Compound & Symmetry & System & Theory & Remark & Result & expt. \\
\hline
ScIn$_2$AlN$_4$ & R$\bar{3}$m & 8 GPa & BLYP & - & computed minimum direct energy gap 2.114 eV & - \\
TiSnPtSe$_6$ & R3 & 1 GPa & r²SCAN+D3(BJ) & doubtful: the gap is so narrow that the bands may be crossed or inverted & computed minimum direct energy gap 0.483 eV & - \\
Ca$_5$BiPO$_2$ & Cm & - & HSEsol & - & computed minimum direct energy gap 2.005 eV; median of the optical transition energies 4.334 eV & - \\
BWO & Aea2 & -1% (100) biaxial strain & HSE & - & computed minimum direct energy gap 3.431 eV; strain energy per atom 1.129 meV atom⁻¹; mean in-plane normal stress in the tension-positive convention -1.196 GPa & - \\
Cs$_2$RbSbF$_6$ & I4/m & - & HSE & - & computed minimum direct energy gap 5.456 eV & - \\
chalcopyrite AGS & - & -0.8% (110) biaxial strain & HSE & - & computed minimum direct energy gap 2.303 eV; direction-averaged hole mass m$_h$ (harmonic mean) 0.569 mₑ; strain energy per atom 1.005 meV atom⁻¹; mean in-plane normal stress in the tension-positive convention -0.862 GPa & unstrained AgGaS2 (I-42d): band gap 2.73 eV (direct) \\
BeMg$_2$Te$_3$ & Cmc2$_1$ & - & LDA (VWN) & - & computed minimum direct energy gap 2.460 eV & - \\
BaSrScSbO$_6$ & R3 & - & QSGW & - & computed minimum direct energy gap 7.136 eV & - \\
Sn$_2$PtSe$_6$ & P$\bar{3}$1m & +0.75% (0001) biaxial strain & HSE & - & computed minimum direct energy gap 1.690 eV & - \\
Ga$_2$SeI$_4$ & I4/mmm & - & r²SCAN & - & computed minimum direct energy gap 1.468 eV & - \\
LaAs$_2$O$_4$Br & P4/mmm & - & LDA & - & computed minimum direct energy gap 0.911 eV & - \\
chalcopyrite copper aluminum sulfide & - & -2% (110) biaxial strain & HSE & - & computed minimum direct energy gap 3.001 eV; median of the optical transition energies 7.902 eV & unstrained CuAlS2 (chalcopyrite, I-42d): band gap 3.49 eV (300 K, direct, electroreflectance) \\
RbBrF$_2$ & R$\bar{3}$m & same cell size and shape as CsBrF$_2$ & HSE & - & computed minimum direct energy gap 4.782 eV; G$_{Hill}$ 2.61 GPa; E$_{VRH}$ 6.78 GPa; stiffness matrix element C11 9.58 GPa; stiffness matrix element C12 2.24 GPa; stiffness matrix element C13 3.34 GPa & - \\
B$_7$P$_3$As$_2$Sb$_2$ & R3m & - & HSE & - & computed minimum direct energy gap 1.885 eV & - \\
c-boron nitride & - & +3.6% strain along the [001] axis, no transverse cell relaxation & HSE & - & computed minimum direct energy gap 10.27 eV; strain energy per atom 19.26 meV atom⁻¹; σ (uniaxial, tension positive) 29.09 GPa & BN (hexagonal layered, P63/mmc): smallest direct gap 6.36 eV (film, 300 K, photocurrent excitation spectroscopy) \\
CaV2O6 & C2/m & -4.5% biaxial strain in the (001) plane, other dimensions held & vdW-DF3-opt1 & - & computed minimum direct energy gap 2.951 eV & - \\